TiLaSbO$_6$ [P312, No. 149] by a fit to the RPA's screening (on r²SCAN's bands) → screening wave vector 1.40 Å⁻¹
Bi$_2$Ge$_2$O$_7$ (10$\bar{2}$) [P2$_1$/c, No. 14] by r²SCAN → γ$_{surf}$ 0.33 J/m²
Pu$_2$O$_9$P$_2$ [Cmce, No. 64] by HSE → calculated E$_g$ 3.09 eV
SnHgSe [R3m, No. 160] by r²SCAN+rVV10 → ρ 6.27 g/cm³
CrMnCoGe [F-43m] by r²SCAN → unscreened Drude plasma energy 2.02 eV, first (lowest) plasmon energy 18.04 eV, absorptance averaged over the solar spectrum in the opaque limit 45 %, visible light transmittance of a 10 nm film 15 %, average interband dielectric loss factor ε″ over the 800–2500 nm band 27
RhSiTe [P2$_1$/c, No. 14] by r²SCAN → Rh 4d orbital occupancy per atom 8.4, occupied Rh 4d band center relative to the valence band maximum -2.98 eV, Si 3p orbital occupancy per atom 2.5, occupied Si 3p band center relative to the valence band maximum -3.28 eV, Te 5s orbital occupancy per atom 1.8, occupied Te 5s band center relative to the valence band maximum -11.65 eV
NiSiO$_3$ [C2/c, No. 15], for T = 300 K by r²SCAN+U → median group velocity of heat-carrying phonons along the direction of lowest thermal conductivity 2.6 km s⁻¹, median lifetime of heat-carrying phonons along the direction of lowest thermal conductivity 5.6 ps
Mn16GaGe [C2/m] by r²SCAN → heat of formation 0.42 eV atom⁻¹
Ti3Al2O [P4132] by r²SCAN → λ$_{ep}$ 0.33, relative contribution of the three lowest phonon branches to λ 3 %, critical temperature for superconductivity 0.00 K, superconducting Tc from anisotropic theory 0.14 K, γ (with electron-phonon mass enhancement) 8.7 mJ/(K² mol of formula units), density of states at the Fermi level for both spins 0.46 per eV per atom
TaLu$_3$O$_7$ [C222$_1$, No. 20] by r²SCAN → O 2p orbital occupancy per atom 4.9, occupied O 2p band center relative to the valence band maximum -2.54 eV
RhMn$_2$Ge [P4/mmm, No. 123] by PET-OMat-S (machine-learned potential) → heat of formation -0.22 eV atom⁻¹
F-43m InAs(110) on F-43m ZnTe(110) by HSE (remark: this method missed its lab check) → ΔE$_c$ (film relative to the substrate) -1.64 eV
CrAlLa$_2$O$_6$ [C2/m, No. 12] by r²SCAN+U → ρ 6.63 g/cm³
GaNi$_2$Se$_2$S [Cc, No. 9] by r²SCAN → calculated E$_g$ 0.00 eV
Y2Au4Ga5 [Fmmm] by r²SCAN → NN Au–Ga separation 2.58 Å, nearest-neighbour spacing d(Ga–Ga) 2.62 Å, NN Y–Au separation 3.10 Å
CoBi$_3$O$_6$ [Cmc2$_1$, No. 36] by r²SCAN+U shifted to the HSE06 gap → calculated onset energy in excess of the band gap E$_g$ 0.17 eV, direct absorption edge (α = 10 μm⁻¹) 2.99 eV, absorption coefficient at 589 nm from direct transitions 0.00 per μm, photovoltaic efficiency limit of a 0.5 μm film from direct optical transitions 8.8 %
AgMnTe2 [Ibam] by r²SCAN+rVV10 → M$_{tot}$ (monolayer) 4 μB per formula unit, layer thickness between outermost atomic planes 3.56 Å, interlayer spacing in the crystal 5.99 Å, distance of closest approach between atoms of different layers 3.92 Å
Zn8Sb15IF64 [Cm] by rev-vdW-DF2 → heat of formation -2.32 eV atom⁻¹
Pd6ZnAl [Cmmm] by r²SCAN → EFG tensor eigenvalue V$_{zz}$ for Zn 3.89 ×10²¹ V/m², zinc electric field gradient (EFG) asymmetry parameter 0.30, abs(C$_Q$) for Zn 11.5 MHz, highest ν$_{NQR}$(Zn) 3.38 MHz, EFG tensor eigenvalue V$_{zz}$ for Al 2.18 ×10²¹ V/m², aluminum electric field gradient (EFG) asymmetry parameter 0.21
AgCeSi$_2$ [Cmcm, No. 63] by r²SCAN → nearest-neighbour spacing d(Si–Si) 2.31 Å, NN Ag–Si separation 2.58 Å, NN Ce–Si separation 3.11 Å
GeSi$_3$ [P2/m, No. 10], biaxially strained by -0.5% in the (010) plane by HSE → lowest zone-centre optic mode frequency (negative when imaginary) 83.03 cm^-1
Ti2W5 [Fmmm], -1.5% biaxial strain in the (001) plane by r²SCAN → d$_{max}$ from Ti to its first coordination shell 2.772 Å, perpendicular strain ε$_⊥$ along the (001) normal 1.293 %
YLa$_3$Se$_8$ [Cm, No. 8] by GGA-PBEsol → shear sound speed (polycrystalline) 1.752 km s⁻¹, Debye temperature (elastic) 194.3 K
amorphous La2O3, Hf on La's site, mean over sites by HSE (remark: this method failed its lab check; a learned potential made the glass; the carrier often lies away from the defect) → transition level ε(+1/0) measured from the VBM 4.05 eV, transition level ε(+1/0) measured down from the CBM 0.74 eV, transition level ε(0/-1) measured from the VBM 4.13 eV, transition level ε(0/-1) measured down from the CBM 0.66 eV, transition level ε(+1/-1) measured from the VBM 4.09 eV, transition level ε(+1/-1) measured down from the CBM 0.70 eV
InKO$_2$ [P$\bar{3}$m1, No. 164] by r²SCAN → lowest zone-centre optic mode frequency (negative when imaginary) 80.13 cm^-1, mean κ$_{lat}$ (T = 300 K) 11.43 W m-1 K-1, κ$_L$ perpendicular to c at 300 K 13.48 W m-1 K-1, κ$_L$ along the c axis at 300 K 7.325 W m-1 K-1, κ$_l$,avg (300 K, no isotope scattering) 11.49 W m-1 K-1
ScSb [P6$_3$/mmc, No. 194], at 0.5 gigapascals by HSE → volume per atom 25.6 Å³ per atom [measured: ScSb (Fm-3m) at ambient pressure: volume 25.05 Å³/atom (diffraction)]
In$_2$ZnAg$_2$S$_5$ [Cm, No. 8], $\mathrm{Mg_{In}}$, Wyck. 2a, frac. coords. 0.81 0 0.8 by HSE → transition level ε(0/-1) measured from the VBM 0.11 eV, transition level ε(0/-1) measured down from the CBM 1.13 eV
molybdenite (MoS$_2$) [P6$_3$/mmc, No. 194], n-type carriers by HSE06 + SOC → 300 K Seebeck coefficient when doped to 1e+18 carriers per cubic centimeter -633 μV K⁻¹, 300 K Seebeck coefficient when doped to 1e+19 carriers per cubic centimeter -435 μV K⁻¹, 300 K Seebeck coefficient when doped to 1e+20 carriers per cubic centimeter -241 μV K⁻¹, 300 K Seebeck coefficient when doped to 1e+21 carriers per cubic centimeter -81 μV K⁻¹
Zn4TlP3 [R-3m] by r²SCAN → Zn 3d projected DOS at the Fermi level (states/eV per Zn atom) 0.004, Tl 6s projected DOS at the Fermi level (states/eV per Tl atom) 0.030, Tl 6p projected DOS at the Fermi level (states/eV per Tl atom) 0.097, P 3p projected DOS at the Fermi level (states/eV per P atom) 0.085
rhombohedral MgTiO$_3$ (0001) on top of monoclinic MgGeO$_3$ (110) by r²SCAN+rVV10 → interfacial work of separation 1.16 J/m², minimum distance across the interface d$_{min}$ 1.94 Å, dipole potential step across the interface -1.06 eV
V$_6$Zn$_4$Ca$_5$O$_{24}$ [I4$_1$22, No. 98], temperature: 300 by Boltzmann equation in r²SCAN+U → average lattice thermal conductivity at 300 K (r2SCAN+U) 2.20 W m-1 K-1, lowest directional κ$_L$ at 300 K (r2SCAN+U, phonon BTE) 1.91 W m-1 K-1, lattice thermal conductivity anisotropy κ$_{max}$/κ$_{min}$ at 300 K (r2SCAN+U, BTE) 1.23, r2SCAN+U average phonon linewidth-to-frequency ratio at 300 K 3.0 %, proportion of κ$_{lat}$ due to intermode phonon tunnelling at 300 K (Boltzmann transport, r²SCAN+U) 37.30 %
VMnS$_4$ [P2/m, No. 10] by r²SCAN+rVV10 → volume dependence of the magnetic moment, ∂ln m/∂ln V 0.15, bulk modulus B 31.7 GPa